First-principles data

Q: What does r²SCAN give for RuTl on amorphous SiO2 (remark: a learned potential made the glass)?
A: The effective work function is 3.94 eV, the work function of the separated electrode is 3.69 eV and the unrelaxed work of separation is 0.131 J m-2.

Q: What does HSE06 give for S substituting for Si at the type-B CoSi2(111)/Si(111) interface (1.95 x 10^14 cm^-2) (remark: the contact is strongly strained; a lone dopant may differ; an idealized interface; the same calculation in r2SCAN failed its lab check)?
A: The site energy w.r.t. the main interface site (substitutional, bulk-like Si) is 1.68 eV, the dopant energy on the Si lattice site in the third Si atomic layer from the interface, relative to the primary interface site is 1.93 eV, the energy change on moving the impurity from the main interface site to a substitutional site in the second atomic layer of Si is 0.00 eV and the E(Si site, bulk CoSi2) − E(main interface site) is 1.57 eV.

Q: What does r2SCAN and r2SCAN+rVV10 give for Mg3GeTe4 in I-42m (remark: signs depend on the cell's orientation)?
A: The ionic contribution to the electro-optic coefficient r41 is 1.03 pm/V and the ionic contribution to the electro-optic coefficient r63 is 0.03 pm/V.

Task: estimate the r²SCAN result for CaLaCu10 in Pmmm.
Answer: DOS at the Fermi level 0.46 per eV per atom

Q: What does r2SCAN+rVV10 with HSE06 band edges give for the BaSiF6 (11-20)/InSe (0001) [P63/mmc] heterojunction?
A: The valence band offset of BaSiF6 with respect to InSe is -4.70 eV and the conduction band offset of BaSiF6 with respect to InSe is 4.49 eV.

In experiments on Si3N4 (P63/m) at ambient pressure, the thermal conductivity is 29 W/(m K) (ceramic, hot-pressed sintered body) and the thermal conductivity is 69 W/(m K) (in the basal plane, 300 K). In experiments on Si3N4 (β, P63/m) at ambient pressure, the thermal conductivity is 180 W/(m K) (along c, individual grain in sintered ceramic, thermoreflectance microscopy).
Task: estimate the r²SCAN result for beta-Si3N4 (at 6 GPa).
Answer: lowest zone-center optical phonon frequency (negative if imaginary) 180.6 1/cm, lattice thermal conductivity (κxx + κyy + κzz)/3 at 300 K 184.2 W/mK, κL (⊥ c, 300 K) 122.5 W/mK, κph ∥ c at 300 K 307.8 W/mK and direction-averaged lattice contribution to the thermal conductivity at 300 K with every element isotopically pure 193.4 W/mK

Task: estimate the r2SCAN+rVV10 result for Sr2GeSe2S2 in P21/m.
Answer: elastic modulus c46 -3.0 GPa

Q: What does r2SCAN+rVV10 give for PtSeS in P21/m?
A: The distance to the convex hull is 8 meV atom⁻¹, the atomisation energy per atom is 4.40 eV/atom, the ρ_calc is 8.43 g/cm^3 and the energy of formation including the spin-orbit interaction is -0.433 eV/atom.

Q: What does HSE06 give for V2MoAl in P42/mmc?
A: The heat of formation is -0.2 eV/atom.

Task: estimate the r2SCAN + SOC result for AgAl3As2Te2 in P-4m2 (remark: The undoped crystal's own electrons and holes change the coefficient by 10 μV/K or more up to 10¹⁸ per cm³ at 900 K, and the second set's often at heavier doping and lower temperature too. Those values hang on the gap, and on giving electrons and holes the same relaxation time. r2SCAN usually makes a gap too narrow. HSE06 gives these bands a gap of 1.46 eV).
Answer: Seebeck coefficient along a at zero doping and T = 600 K -224 μV/K, Seebeck coefficient along a at zero doping and T = 900 K -147 μV/K and thermopower S (undoped, c direction, 900 K) -315 μV/K

Task: estimate the r2SCAN+rVV10 result for W(110) on ZrO2(111) (baddeleyite structure).
Answer: interfacial spacing d 1.54 angstrom

Q: What does HSE06 give for Rb2Ni3S4 in Fmmm?
A: The electronic part of the relative permittivity (εel) is 5.03, the refractive index (RI) is 2.24, the Δn is 0.434, the normal-incidence reflectivity from ε∞ is 0.147 and the electronic dipole polarizability is 27.5 Å³ per formula unit.

Q: What does GGA-PBEsol give for a neutral P-on-As antisite in HfZrAsP in P-3m1 (32-atom supercell, elemental reference states)?
A: The formation energy is -0.3 eV.

Q: What does r²SCAN give for MnRuIrSn in F-43m?
A: The plasma energy is 4.10 eV, the RMS Fermi velocity is 4.50 ×10⁵ m/s and the electrical resistivity times electron MFP is 14.2 ×10⁻¹⁶ Ω m².

Q: What does r²SCAN give for a (110)-oriented film of LaYAgCu (approximately 8 Å thick, with Cd on the outermost Ag sites)?
A: The work function φ is 3.3 eV.

Q: What does GGA-PBEsol give for LaIrRhPt3 in Imma?
A: The heat of formation is -0.6 eV/atom.